GGA-PBEsol gives Ca1 Mg2 Sb2 [P-3m1] a theoretical E_g^dir of 1.361 eV.
LDA (VWN) gives ordered Sc0.5Ga0.5N [P3m1] (at 15 GPa) a theoretical E_g^dir of 2.210 eV.
GGA-PBE gives C2 Cs2 Pt1 [P-3m1] a theoretical E_g^dir of 1.299 eV.
GGA-PBE predicts that As2 Ca1 Zn2 [P-3m1] has a theoretical E_g^dir of 0.386 eV.
HSE gives Ca2 H1 P1 [P-6m2] (at 6 GPa) a theoretical E_g^dir of 2.586 eV.
SCAN gives zinc blende GaP [F-43m] a theoretical E_g^dir of 2.177 eV. When it is measured, the smallest direct gap is 2.74 eV (approximate).
HSE06+D3(BJ) gives antifluorite Na2Se a theoretical E_g^dir of 3.032 eV.
GW (G₀W₀@PBE) gives Be1 Cl2 [P3_121] a theoretical E_g^dir of 9.320 eV.
GGA-PBEsol predicts that w-BN [P63mc] (+2% biaxial strain in the (10-10) plane, other dimensions held) has a theoretical E_g^dir of 7.910 eV. Experimentally, BN (hexagonal (h-BN), P63/mmc) has a smallest direct gap of 6.45 eV (film, doped, 300 K, photocurrent excitation spectroscopy).
HSE06@PBE predicts that dolomite CaMgC2O6 has a theoretical E_g^dir of 7.728 eV.
HSE predicts that FeSi-type RuSi [P2_13] has a theoretical E_g^dir of 0.951 eV. In the lab, RuSi (P213) shows a band gap of 0.26 eV (electrical transport).
HSE06@PBE predicts that a (100)-oriented surface of Hg1 S2 Se1 Zn2 [Imm2] (3.9 Å film) has a theoretical E_g^dir of 3.035 eV.
HSE06@PBE predicts that hexagonal ZnS has a theoretical E_g^dir of 3.489 eV. In the lab, ZnS (P63mc) shows a band gap of 3.91 eV (2H, 2 K, gap at Gamma).
PBE0@PBE gives F1 K1 [Fm-3m] a theoretical E_g^dir of 9.248 eV. As measured, it has a band gap of 10.8 eV (rock salt, mostly low-temperature values).
PBE0+D3(BJ) gives Al3 In1 O8 Zn2 [Cm] (-4.5% biaxial strain in the (010) plane) a theoretical E_g^dir of 4.846 eV.
LDA gives defect chalcopyrite CdGa2Se4 [I-4] a theoretical E_g^dir of 1.258 eV. When it is measured, the smallest direct gap is 2.5 eV (photoconductivity).
GW (G₀W₀@PBEsol) predicts that O2 Si1 [P6_422] (+1.6% biaxial strain in the (0001) plane) has a theoretical E_g^dir of 8.929 eV. Measurements on unstrained O2 Si1 (P42/mnm) find an optical gap of 8.75 eV (single crystal, 290 K, optical absorption threshold).
GGA-PBE gives Al1 N2 Y1 [P3m1] (at 6 GPa) a theoretical E_g^dir of 2.674 eV.
HSEsol gives Ge11 Si1 [P3m1] (remark: doubtful: the step to a band edge, which was taken from another method's bands, may not hold here) a theoretical E_g^dir of 0.151 eV.
HSE06@PBE predicts that ordered Al0.75Ga0.25N [Pm-3m] (at 3 GPa) has a theoretical E_g^dir of 3.348 eV. As measured, Al0.75Ga0.25N (alloy, wurtzite, P63mc) has a band gap of 5.25 eV (film, 300 K, deep-UV photoluminescence).
HSE06@PBE predicts that S [P3121] has a theoretical E_g^dir of 3.098 eV.
HSE predicts that ordered Mg0.75Zn0.25O [P4/mmm] (-2.4% biaxial strain in the (001) plane) has a theoretical E_g^dir of 5.476 eV.
HSE06@PBE gives GeO2 [I-4m2] (+2% biaxial strain in the (100) plane, other dimensions held) a theoretical E_g^dir of 5.140 eV. Experiment gives unstrained GeO2 (rutile, P42/mnm) an optical gap of 5.35 eV (direct-allowed transition).
HSE predicts that C2 Si1 Ti1 [P-4m2] (-2% biaxial strain in the (110) plane) has a theoretical E_g^dir of 0.992 eV.